Simulation summary

CrRu3Al2 in Cmmm, No. 65 by r2SCAN -> log moment slope with log volume 4.55, hydrostatic bulk modulus 228 GPa
Na2ReO3 in P63/mcm, No. 193 by HSE06 -> computed band gap 2.95 eV
Rh2O3(II)-type aluminium oxide by r2SCAN -> field gradient Vzz (Al) 1.29 ×10²¹ V/m², field gradient's asymmetry (Al) 0.69, quadrupole coupling size (Al) 4.58 MHz, highest NQR line (Al) 1.28 MHz [experimental value: Al2O3 (C2/m): quadrupole coupling = 6.4 MHz (for Al, for ²⁷Al at the tetrahedral site, the larger of two, by nuclear magnetic resonance, on a mixture with corundum)]
Bi/InGaAs2(001) interface by r2SCAN -> interface energy 0.58 J/m²
MgZr3Pt2AuAl2 in Amm2, No. 38 by PET-OMat-S (machine-learned potential) -> shear modulus (Hill average) 46.73 GPa, Young's modulus (Hill average) 125.2 GPa, Poisson's ratio (Hill average) 0.339, longitudinal speed of sound in a polycrystal 4.544 km/s, transverse speed of sound in a polycrystal 2.241 km/s, elastic Debye temperature 282.6 K
In6TeO12 in R-3, No. 148 by strained cells' stresses (r²SCAN) -> longitudinal modulus, as AMSET was given it 258 GPa
LaNiSn in C2/m, No. 12, 119Sn Mössbauer parameters by r2SCAN -> isomer shift against CaSnO3 or SnO2 (Sn) 1.79 mm/s, quadrupole splitting (Sn) -1.14 mm/s, field gradient Vzz (Sn) 13.3 ×10²¹ V/m², field gradient's asymmetry (Sn) 0.43
a-ZrO2-Nb2O5-HfO2 (15.9 mol% HfO2 and 13.6 mol% Nb2O5, balance ZrO2) by r²SCAN+rVV10 (remark: a learned potential made the glass) -> mean Born charge (Hf) 5.18 e, mean Born charge (Nb) 5.95 e, mean Born charge (O) -2.57 e, mean Born charge (Zr) 5.32 e
ordered NiIn0.5Ga2.5 in Immm, No. 71 by r2SCAN -> nearest neighbours (Ni–Ga) 2.36 Å, nearest neighbours (Ni–In) 2.71 Å
Mg3MoN4 in Pmn21, No. 31, nitrogen-on-molybdenum antisite defect by r²SCAN with HSE06 band edges -> unpaired electrons (charge +3) 0.00, unpaired electrons (charge +2) 1, unpaired electrons (charge +1) 0.00, unpaired electrons (charge 0) 1, unpaired electrons (charge -1) 0.00
trigonal Ni2In3(0001) grown on orthorhombic Sb2S3(100) by r²SCAN+rVV10 (remark: this method failed a lab check: work of separation) -> work of separation 0.95 J/m²
CuAlGeS4 in I-4, at 600 K by r2SCAN -> lattice thermal conductivity within one 100 nm grain (a) 2.0 W/(m K), lattice thermal conductivity within one 100 nm grain (b) 2.0 W/(m K), lattice thermal conductivity within one 100 nm grain (c) 2.8 W/(m K)
TiV2P in Cmcm, No. 63 by r2SCAN -> shear modulus 109 GPa, Young's modulus 274 GPa, Poisson ratio 0.26, density 5.48 g/cm³, hydrostatic bulk modulus 187 GPa, universal anisotropy index 0.05
Ag2Co3F8 in C2/m, No. 12 by r²SCAN+U -> energy above hull 62 meV/atom, density 4.98 g/cm³
indium gallium zinc oxide (ZnInGaO4) in R3m, No. 160, arsenic atom occupying an oxygen lattice site, on the 3a site, fractional coordinates 0, 0, 0.36 by r²SCAN with HSE06 band edges (remark: further charges may be stable) -> emission width at 300 K (hole capture at charge -1) 0.49 eV
MgGa2, (0001) film, about 10 Å thick by LDA -> work function 4.56 eV
Ta3NbAsBi3 in Cm, No. 8 by MS1 -> density of states within about 0.2 eV of the Fermi level 0.328 states/eV per atom
MoWAg2CuAl3 in P4mm, No. 99, (1+1) SL by r2SCAN -> volume 15.2 Å³/atom
Lu2Sc6SbAs7 in Imm2, No. 44, +2% axial strain in the [010] direction by SG4 -> volume 21.3 Å³/atom
LaAuCd2 in Cmcm, No. 63 by r2SCAN -> nearest neighbours (Au–Cd) 2.86 Å, nearest neighbours (La–Au) 3.07 Å
C22H14O in P-1, No. 2 by r²SCAN+rVV10 -> electron effective mass 5.30 m_e
Li6NBr3 in Ibca, No. 73, vacancy on the bromine sublattice, 8d: 0.25, 0.23, 0 by r²SCAN with HSE06 band edges -> emission width at 300 K (hole capture at charge 0) 0.54 eV
SrMgCl4 in I41/a, No. 88 by r²SCAN + SOC -> r2SCAN gap with the coupling 6.08 eV
BaPd5Al2 in Immm, No. 71 by r2SCAN -> formation energy -0.71 eV/atom